First-principles data

bromine trifluoride (space group Cmc2₁, orthorhombic) / r²SCAN+D3(BJ) / volume: 15.4 Å3/atom [experiment: volume = 16.07 Å³/atom (diffraction)]
LaTiNbO6 (space group C2), S substituting for O (site 2 of 6), 1 in 24 / HSE06 (remark: doubtful: the cells may differ in a second way, such as a distortion that only some of them made, so their differences needn't come from the stated change) / substitution energy: 3.27 eV
D023 hafnium trialuminide, holes / r²SCAN with spin–orbit coupling (remark: The undoped crystal's own electrons and holes change the coefficient by 10 μV/K or more up to 10²¹ per cm³ at 300 K, up to 10²¹ at 600 K and up to 10²¹ at 900 K, and the second set's often at heavier doping and lower temperature too. Those values, of which some even have their sign reversed, hang on the overlap, and on giving electrons and holes the same relaxation time) / S at carrier concentration 1e+21 cm⁻³ and T = 900 K: -3 uV/K
Mn2O3 (space group Pbca) / LAK / E_f: -2.16 eV/atom [experiment: formation enthalpy = -958 kJ/mol (orthorhombic)]
AuNaBaF₆ (space group C2, monoclinic) / r²SCAN-L (remark: doubtful) / CBM effective mass: 9.07 mₑ
carbon (space group Fd3̄m, cubic), substitutional Pt (Pt_C) / DD-RSH-CAM / (1−/2−) charge transition level above the VBM: 5.23 eV / (1−/2−) charge transition level below the CBM: 0.34 eV
KLiThSe3 (space group Cmcm), at 300 K / r²SCAN+rVV10 / κL along a in a single 100 nm grain: 2.0 W/m·K / single-grain lattice thermal conductivity κl (b axis, 100 nm grain): 0.38 W/m·K / κL ∥ c (within one 100 nm grain): 1.3 W/m·K
BiK₂IO₆ (space group Fm3̄m, cubic) / r²SCAN with spin–orbit coupling / spin-splitting energy ΔE (VB): 0.00 meV / linear-in-k valence-band spin-splitting parameter: 0.00 eV Å / conduction band spin-splitting energy: 0.00 meV / conduction-band spin-splitting constant α: 0.00 eV Å
α-barium hexafluorozirconate, electrons in the conduction band / r²SCAN with spin–orbit coupling (remark: The electrons are so heavy that they may hop rather than move in bands, which the calculation assumes) / S at carrier concentration 1e+18 cm⁻³ and T = 900 K: -824 uV/K / S at carrier concentration 1e+19 cm⁻³ and T = 900 K: -625 uV/K / S at carrier concentration 1e+20 cm⁻³ and T = 900 K: -427 uV/K / S at carrier concentration 1e+21 cm⁻³ and T = 900 K: -229 uV/K
Mg2ZnS3 (space group Cc), (010) surface / r2SCAN / surface ionization potential: 6.69 eV
schafarzikite-type NiSb₂O₄ / r²SCAN+U / G: 22 GPa / tensile modulus: 59 GPa
Tl2MnAuBr6 (space group P1) / r²SCAN+U+rVV10 / Mn magnetic moment: 4.06 μ_B / Au magnetic moment: -0.05 μ_B